Computed values

[GGA-PBEsol] SrAg2Sn2 [I4/mmm]: density of states N(E) averaged over approximately EF ± 0.2 eV = 0.326 states/eV per atom
[r²SCAN] B2 rhodium aluminide [Pm-3m, #221]: calculated E_gap = 0.00 eV
[GGA-PBE] O3-NaRhO2 [R-3m], +1% biaxial strain in the (0001) plane: ΔE vs. the undeformed cell = 1.798 meV per atom, average in-plane stress (tensile positive) = 2.831 GPa
[r2SCAN+rVV10] elpasolite-type K2NaGaF6: ΔEf = -3.13 eV per atom
[PET-OMAD-S (machine-learned potential)] stishovite (silica): elastic tensor component C44 = 236.2 GPa, highest phonon frequency at q = 0 for the cell used in the calculation = 910.7 cm⁻¹, ν_VRH = 0.208, polycrystalline P-wave velocity = 11.43 km s⁻¹, shear sound speed (polycrystalline) = 6.942 km s⁻¹, θD from elastic constants = 1148 K; vs expt.: C44 = 258 GPa (stishovite, Brillouin scattering), Poisson's ratio = 0.204 (ultrasonic sound velocities), longitudinal speed of sound = 11.78 km/s (polycrystal, ultrasonic), transverse speed of sound = 7.12 km/s (stishovite, polycrystal, 298 K, ultrasonic interferometry), Debye temperature = 1152 K (stishovite, 298 K)
[HSE06] BaGaSiH [P3m1]: calculated direct band gap = 1.53 eV
[SevenNet-0 (machine-learned potential)] NaTlZn2F6 [Pmm2, #25]: ΔEf = -2.26 eV per atom
[r2SCAN+U] NaScV3O5 [Pm, #6]: maximum local magnetic moment = 2.21 μ_B
[GGA-PBEsol] Hf2TiC2N [P-3m1]: ρ0λ within the basal plane = 12.41 10⁻¹⁶ Ω m², ρ × λ parallel to the c axis = 25.32 10⁻¹⁶ Ω m², ν_VRH = 0.194, polycrystalline P-wave velocity = 6.954 km s⁻¹, shear sound speed (polycrystalline) = 4.286 km s⁻¹, θD from elastic constants = 628.3 K
[GGA-PBEsol] CaMg2SbAs [P-3m1, #164], 2 + 2 superlattice: ΔEf = -0.81 eV per atom
[r2SCAN+U] Sr4NiRe2O12 [R-3m, #166]: ρ_calc = 6.85 g cm⁻³
[r2SCAN+D4] LiGeI3 [P3m1, #156]: ρ_calc = 4.45 g cm⁻³
[r²SCAN] NaTl3Th2Te6 [C2/m, #12]: high-frequency dielectric constant = 8.43
[r2SCAN+rVV10] bismuth selenobromide (BiSeBr) [Pnma, #62]: static relative permittivity = 31.5
[GGA-PBEsol] SrCdO2 [P4/mmm, #123]: B0 = 111 GPa
[GGA-PBEsol] In2PAs [I-42d, #122]: lowest zone-center optical phonon frequency (negative if imaginary) = 54.60 cm⁻¹
[GGA-PBE] MnCo [Pm-3m]: net spin moment = 2.02 Bohr magnetons per atom
[GGA-PBEsol] tantalum (Ta) [Im-3m, #229], +0.5% biaxial strain in the (001) plane: ρab (phonon-limited, 300 K) = 12.71 micro-ohm cm, phonon resistivity ρph parallel to c at T = 300 K = 12.41 micro-ohm cm, electron-phonon mass enhancement parameter λ = 0.946, 300 K electron mean free path = 3.665 nm; vs expt.: unstrained Ta (Im-3m): resistivity = 12.5 μΩ cm, electron–phonon coupling constant = 0.67 (by McMillan's formula, inverted McMillan formula from Tc and the Debye temperature); unstrained Ta (body-centered cubic, Im-3m): resistivity = 13.5 μΩ cm (293 K)
[r2SCAN+rVV10] BaPd2Sb2 [I4/mmm, #139]: ΔEf = -0.86 eV per atom
[r2SCAN+rVV10] BaHgS2 [R-3m, #166]: calculated Kane parameter Ep for the transition across the lowest direct bandgap = 1.42 eV
[HSE06@PBE] MgZnSnO4 [Imma, #74], +3% biaxial strain in the (001) plane: calculated E_gap = 3.30 eV
[GGA-PBEsol] Sn3GeO8 [Immm], Sb substituting for Sn (site 2 of 2), 1 in 6: energy of substitution = 1.33 eV
[r²SCAN] Cu2AuZn [P4/nmm, #129]: ΔEf = -0.08 eV per atom
[MACE-MPA-0 (machine-learned potential)] zinc-blende cadmium selenide [F-43m, #216], -0.8% uniaxial strain along [001]: mean atomic volume = 30.3 Å³/atom; vs expt.: unstrained CdSe (P63mc): volume = 28.05 Å³/atom (diffraction)
[r²SCAN] NaCaCu2N2 [P-4m2, #115]: ρ_calc = 4.06 g cm⁻³, crystal binding energy relative to isolated atoms = 3.69 eV per atom, electronic density of states at the Fermi level N(EF) = 0.283 per eV per atom
[r2SCAN+rVV10] LuRh3 [Pm-3m, #221]: ΔEf = -0.58 eV per atom
[GGA-PBEsol] zinc-blende CdS [F-43m], -2.4% biaxial strain in the (001) plane: hole effective mass mh* harmonically averaged over directions = 0.258 m0, Hill-averaged shear modulus GH = 16.61 GPa, E_Hill = 45.91 GPa, ΔE vs. the undeformed cell = 4.511 meV per atom, average in-plane stress (tensile positive) = -1.172 GPa; vs expt.: unstrained CdS (P63mc): hole mass = 0.8 m_e (300 K), Young's modulus = 42 GPa; unstrained CdS (hexagonal, P63mc): shear modulus = 15 GPa (293 K, polycrystal average from single-crystal data)
[GGA-PBEsol] rubidium (Rb) [Im-3m, #229], at 3 GPa: density of states N(E) averaged over approximately EF ± 0.2 eV = 0.920 states/eV per atom, average Fermi velocity = 5.986 10⁵ m/s, polarization-averaged intraband plasma energy = 4.142 eV, ⟨ρλ⟩ (orientational average) = 17.98 10⁻¹⁶ Ω m²; vs expt.: Rb (Im-3m) at ambient pressure: plasma energy = 3.65 eV (from optical plasma edge, core polarisation neglected)
[PET-OMAD-S (machine-learned potential)] zinc-blende aluminum phosphide: directionally averaged lattice thermal conductivity κL at 300 K = 85.97 W/(m K), isotopically pure lattice thermal conductivity κ_pure at 300 K, averaged over x, y and z = 85.97 W/(m K); vs expt.: thermal conductivity = 92 W/(m K) (cubic)
[r²SCAN] zirconium monotelluride (ZrTe) [P-6m2, #187] (remark: doubtful): density of states N(E) averaged over approximately EF ± 0.2 eV = 0.132 states/eV per atom
[r²SCAN] Hf3Ti5Ga2Al2 [P-3m1, #164]: net spin moment = 0.00 Bohr magnetons per atom
[G0W0@r2SCAN] La2ZnO2Te2 [P-4m2, #115]: min. Eg^dir (G0W0, r2SCAN start) = 3.53 eV, r2SCAN-based G0W0 direct–fundamental gap difference = 0.59 eV